Pd₅Pt in Cmmm by DFT-PBEsol => V/N 14.6 Å^3/atom
Cs₂CaTe₂ in Ibam by DFT-r2SCAN => V/N 50.7 Å^3/atom
Cu2HgSnTeSe3 in Cm by r2SCAN+rVV10 => V/N 25.6 Å^3/atom
Cs2TeO2F4 in I4/mmm, at 2 GPa by DFT-r2SCAN (remark: doubtful: two programs disagree under PBEsol) => V/N 19.7 Å^3/atom
chalcopyrite copper gallium sulfide in I4̄2d by DFT-r2SCAN => V/N 18.6 Å^3/atom [experimental value: volume 18.75 Å³/atom (diffraction)]
V₄Pt₅Pd in P4/mmm by r2SCAN+SOC => V/N 14.2 Å^3/atom
PbO₂ (lead dioxide) in I4₁/amd, +3% isotropic strain within the (100) plane by DFT-r2SCAN => V/N 16.6 Å^3/atom [experimental value: unstrained PbO2 (P42/mnm): volume 13.87 Å³/atom (diffraction)]
CaNi₂Zn₃ in P6/mmm by DFT-r2SCAN => V/N 15.4 Å^3/atom
ZrFe₆Ge₄ in R3̄m by DFT-r2SCAN => V/N 13.7 Å^3/atom
Sr₅Ga₂ in Ibam by DFT-r2SCAN => V/N 37.1 Å^3/atom
Mg6Se5S in C2/m by DFT-r2SCAN => V/N 20.0 Å^3/atom
Y₂Ag₃Si in Fmmm by DFT-r2SCAN => V/N 21.4 Å^3/atom
Eu₂MgZnAl₆ in C222, -1.5% isotropic strain within the (100) plane by PET-OMat-S (machine-learned potential) => V/N 21.2 Å^3/atom
Au₂AgIn in I4/mmm by DFT-HSE06 => V/N 18.5 Å^3/atom
V₃Mn₄Al in Im3̄m by DFT-r2SCAN => V/N 13.5 Å^3/atom
Pb₂Cd₆Se₄Te₃S in Fmm2 by DFT-HSE06 => V/N 33.3 Å^3/atom
TiNb₄ in Fmmm by DFT-HSE06 => V/N 17.7 Å^3/atom
Al₈PAs₃Sb₄ in C2, uniaxial strain ε = +0.75% along [010] by MACE-MPA-0 (machine-learned potential) => V/N 25.9 Å^3/atom
Na₂MgSnS₄ in I4̄ by DFT-r2SCAN => V/N 25.6 Å^3/atom
Cs₄Pb₉ in P2₁/c by DFT-r2SCAN => V/N 47.4 Å^3/atom
Nb₂WRh₉ in P4/mmm by DFT-r2SCAN => V/N 14.3 Å^3/atom
IrSnP in P2₁/c by DFT-r2SCAN => V/N 19.0 Å^3/atom
SrPbO₃ (strontium plumbate) in R3̄ by DFT-HSE06 => V/N 15.8 Å^3/atom [experimental value: SrPbO3 (Pnma): volume 14.54 Å³/atom (diffraction)]
ZnHg₃S₄ in Amm2 by BEEF-vdW => V/N 27.1 Å^3/atom